Calculated properties

silicon monotelluride (SiTe) (space group Cmc21) by HSE06 with spin–orbit coupling => thermoelectric power of the undoped crystal parallel to the a axis at 600 K -597 μV K⁻¹, thermoelectric power of the undoped crystal parallel to the a axis at 900 K -402 μV K⁻¹, intrinsic Sbb(600 K) -345 μV K⁻¹, intrinsic Sbb(900 K) -216 μV K⁻¹, undoped thermopower at 600 K with ∇T along c -310 μV K⁻¹, undoped thermopower at 900 K with ∇T along c -217 μV K⁻¹
BaIn(0 1 0) (space group Cmcm), Ba-terminated, with Ba and 2 In beneath by r2SCAN => perpendicular relaxation of the outermost barium atoms away from the slab's central plane 0.02 Å
trigonal lithium metaniobate, O monovacancy (V_O) by HSE06 (remark: further charges may be stable) => ZPL position for hole capture by a center of charge +1 4.13 eV, reorganization energy for hole capture by the q = +1 defect 1.08 eV, mean phonon energy of the q → q + 1 hole-capture transition with q = +1 74 meV, lower bound on the electron–phonon coupling strength (Huang–Rhys S) for hole capture at defect charge +1 14.6, classical barrier for nonradiative hole capture in charge state +1 2.14 eV, free-to-bound emission peak (radiative hole capture, initial q = +1) 3.04 eV
TaW3SSe7 (space group P3m1) by r2SCAN+D3(BJ) => mean atomic volume 20.6 Å3/atom
Ca2GeN2 (space group P42/mbc) by r2SCAN => absorption cross section per particle volume (C_abs/V) for a small sphere immersed in water, 400 to 700 nm 4.8 μm²/μm³, absorption cross section per particle volume (C_abs/V) for a small sphere immersed in water, 700 to 1350 nm 9.6 μm²/μm³
CuGaBr4 (space group I-4), Sn on the Ga site (Sn_Ga), 12.5% Sn doping by HSE06 => calculated widest band gap in the vicinity of the Fermi level 1.583 eV, calculated E_gap (HOMO-LUMO) 0.931 eV, cell spin magnetic moment 1 μ_B, largest atomic spin magnetic moment 0.201 μ_B
Sc3RhS6 (space group C2/c) by r2SCAN+D4 => ρ_calc 3.59 g/cm³, energy above the lowest-energy combination of other phases 47 meV per atom
La2AgSbS5 (space group Cmc21) by r2SCAN => mean atomic volume 23.4 Å3/atom
CsBe4P3 (space group P4/mmm) by RS-DDH => calculated smallest valence-to-conduction band gap at the same k-point 1.577 eV
C9H9CrNO7 (space group Cc) by r2SCAN with spin–orbit coupling => SOC-induced valence-band spin splitting 0.00 meV, conduction band spin-splitting energy 0.00 meV
Mn3FeS4 (space group P-43m) by r2SCAN => total magnetic moment per atom 0.12 Bohr magnetons per atom
Tl3(SeO4)F (space group P-43m) by r2SCAN => mean Bader charge on thallium atoms 0.83 e, mean Bader charge on selenium atoms 2.92 e, mean Bader charge on oxygen atoms -1.14 e, mean Bader charge on fluorine atoms -0.82 e
hexagonal close-packed lutecium by HSEsol => mean atomic volume 29.4 Å3/atom [observed: volume = 29.69 Å³/atom (diffraction)]
Ba2SrWO6 (space group R-3), K on Ba's site by HSE06 => ε(+1/−1) − Ev 1.10 eV, Ec − ε(+1/−1) 3.34 eV
Y2CoCrO6 (space group P21/c) by r2SCAN+U => second-order elastic constant C46 4.2 GPa
Bi2TiO5 (space group Pnma), mobile electrons by r2SCAN with spin–orbit coupling => Seebeck coefficient at 900 K and a carrier concentration of 1e+18 cm⁻³ -756 μV K⁻¹, Seebeck coefficient at 900 K and a carrier concentration of 1e+19 cm⁻³ -558 μV K⁻¹, Seebeck coefficient at 900 K and a carrier concentration of 1e+20 cm⁻³ -360 μV K⁻¹, Seebeck coefficient at 900 K and a carrier concentration of 1e+21 cm⁻³ -164 μV K⁻¹
CaBi2NiO6 (space group P21/c) by r2SCAN+U => total magnetic moment per atom 0.00 Bohr magnetons per atom
ZnAu2(SO4)4 (space group Fdd2) by r2SCAN shifted to the HSE06 gap => refractive index extrapolated to infinite wavelength 1.87, optical dielectric constant 3.49, 589 nm refractive index 1.94, long-wavelength birefringence 0.274, birefringence (λ = 589 nm) 0.348, Vd 14
Y2Sc2Sn2N (space group I4/mmm) by r2SCAN => Curie temp. 114 K, magnetic transition temperature (MFA) 128 K, Curie–Weiss temperature 127 K, magnon bandwidth W 347 meV
molybdic anhydride (MoO3) (space group P63/m), S on the O site (S_O), Wyckoff site 6h, x = 0.01, y = 0.28, z = 0.25, in equilibrium with the competing phases the compound would decompose into by r2SCAN with HSE06 band edges (remark: further charges may be stable) => formation energy with the Fermi level at midgap 7.29 eV
Fe2VSe4 (space group C2/m) by PBEsol => current-weighted carrier mean free path ℓ (300 K) 1.2 nm, absolute value of the transport spin polarization 0.0 %
Ca2LaInSe3S (space group Pm) by HSE06 => mean atomic volume 27.8 Å3/atom
Au2InTe3 (space group Cc), at 300 kelvin by r2SCAN+rVV10 => cubic anharmonic force as a percentage of the harmonic force at classical thermal displacements 26, 4ph percentage of the scattering rate of heat-carrying modes 35, Wigner coherence term as a percentage of total κL 9
LuV2 (space group P6/mmm) by PBEsol => ΔEf 0.43 eV/atom
ScGa(BO3)2 (space group R-3), at 600 K by r2SCAN => κL,a 7.4 W/(m K), lattice contribution to the b-axis thermal conductivity 7.4 W/(m K), κ_lat (c axis) 6.1 W/(m K)
huntite-type yttrium gallium borate (space group R32), at 600 kelvin by r2SCAN => κL,a 2.7 W/(m K), lattice contribution to the b-axis thermal conductivity 2.7 W/(m K), κ_lat (c axis) 3.3 W/(m K)
Rb5GaBr6 (space group C2/m) by r2SCAN+rVV10 => E above hull 59 meV per atom, cohesive energy Ec 3.06 eV/atom, ρ_calc 3.53 g/cm³
C15H9ClO2 (space group P-1) by HSE06 => calculated band gap 3.20 eV
titanite-type CaSi2O5 by PBE0 => modulus of elasticity in shear (isotropic) 83.7 GPa, isotropic Young's modulus 217 GPa, effective isotropic Poisson ratio 0.299, single-crystal elastic constant C11 270 GPa, single-crystal elastic constant C12 92.6 GPa, single-crystal elastic constant C13 94.9 GPa
MnPt3O6 (space group Cmmm), at 600 kelvin by r2SCAN+U => median mean free path Λ of thermal energy carriers 61 nm, median speed of heat-carrying phonons 2.9 km/s, median relaxation time τ of the heat carriers 16 ps
C16H14Cl2CuN4S2 (space group P21/c) by r2SCAN+rVV10 => spontaneous magnetization 0.027 T
Ba5SbI4(1 1 0) (space group I4/m) by r2SCAN => vacuum work function 1.79 eV